{"compound": "CaS2Sr", "space_group": "R-3m", "method": "AM05", "remark": "without LO-TO splitting", "highest optical phonon frequency at Γ [cm-1]": 250}
{"compound": "F6MoSr", "space_group": "P312", "system": "(11-20)-plane biaxial strain: +0.8%", "method": "r²SCAN", "average volume per atom [A^3/atom]": 16.9}
{"compound": "CuRbScSe3", "space_group": "Cmcm", "method": "r²SCAN+rVV10", "ε″ (interband, 0.5 eV)": 16, "ε″ (interband, 0.75 eV)": 10, "ε″ (interband, 1 eV)": 2.9, "ε″ (interband, 1.25 eV)": 2.2, "ε″ (interband, 1.5 eV)": 1.6, "ε″ (interband, 2 eV)": 1.2}
{"compound": "CrNbO6Ta", "space_group": "P42nm", "method": "r²SCAN+U", "largest sphere-integrated spin magnetic moment [μB]": 2.52, "min E(other magnetic orders) − min E(altermagnetic orders) [meV per magnetic atom]": -0.2}
{"compound": "Ni3Pd2Ta", "space_group": "Cmmm", "method": "r²SCAN", "elastic modulus c44 [GPa]": 108, "elastic modulus c55 [GPa]": 128, "elastic modulus c66 [GPa]": 100}
{"compound": "Au3CuLa2", "space_group": "Pmm2", "method": "GGA-PBEsol", "calculated energy band gap [eV]": 0.00}
{"compound": "Fr2CsH3", "space_group": "P-3m1", "method": "r²SCAN", "rigidity modulus [GPa]": 7, "elastic modulus (E) [GPa]": 16}
{"compound": "Al5Co6W", "space_group": "Cmmm", "method": "r²SCAN", "logarithmic derivative of the magnetic moment with respect to volume": 1.95, "modulus of hydrostatic compression [GPa]": 189}
{"compound": "ZnGa4Al7", "space_group": "P-3m1", "method": "r²SCAN", "bulk elastic modulus [GPa]": 80}
{"compound": "C16H11ClN2OS2", "space_group": "P-1", "method": "r²SCAN", "band gap Eg neglecting spin-orbit coupling (r2SCAN) [eV]": 2.38}
{"compound": "La2CuS4", "space_group": "P21/c", "system": "at 300 K", "method": "r²SCAN", "median mean free path (MFP) of heat-conducting phonons [nm]": 5.8, "median group velocity of heat-carrying phonons [km/s]": 1.9, "median τ of heat-carrying phonons [ps]": 3.5}
{"compound": "Al2MgO6Ti", "space_group": "R3", "system": "aluminum monovacancy, 3a position (0, 0, 0.71), optimal growth conditions for forming this defect", "method": "r²SCAN with HSE06 band edges", "remark": "further charges may be stable", "formation energy for EF in the middle of the band gap [eV]": 2.67}
{"compound": "Al9RhSr", "space_group": "P63/mmc", "method": "r²SCAN", "unscreened Drude plasma frequency ħω_p [eV]": 4.04, "lowest plasmon energy [eV]": 15.13, "plasmonic figure of merit −ε′/ε″ at 633 nm": 0.26, "opaque-surface solar absorptance α_sol [%]": 34, "visible light transmittance of a 10 nm film [%]": 15, "bandwidth of hyperbolic dispersion [eV]": 0.00}
{"compound": "monoclinic NiO4W", "system": "+1.5% (010) biaxial strain, out-of-plane dimension fixed", "method": "SCAN+rVV10", "remark": "not the ground state", "highest spin moment of any atom [μB]": 1.702, "measured": "unstrained NiO4W (P2/c): ordered moment = 2.25 μB (single crystal, for Ni, single-crystal neutron diffraction)"}
{"compound": "Au2Ba2Pd", "space_group": "C2/m", "method": "r²SCAN", "electron occupation of the 5p subshell per barium atom": 6.0, "centre of gravity of the occupied Ba 5p states with respect to the Fermi energy [eV]": -13.99, "electron occupation of the 4d subshell per palladium atom": 9.7, "centre of gravity of the occupied Pd 4d states with respect to the Fermi energy [eV]": -2.38, "electron occupation of the 5d subshell per gold atom": 9.8, "centre of gravity of the occupied Au 5d states with respect to the Fermi energy [eV]": -4.49}
{"compound": "CaCd3O4", "space_group": "Cmmm", "method": "r²SCAN", "electron density-of-states effective mass [m_0]": 0.20, "effective DOS Nc (T = 300 K) [cm⁻³]": 2.3e+18, "energy difference between the first and second conduction bands [eV]": 4.47, "hole effective mass mh* [m_0]": 0.91, "effective hole mass for density of states calculations [m_0]": 2.8, "NV (300 K) [cm⁻³]": 1.2e+20}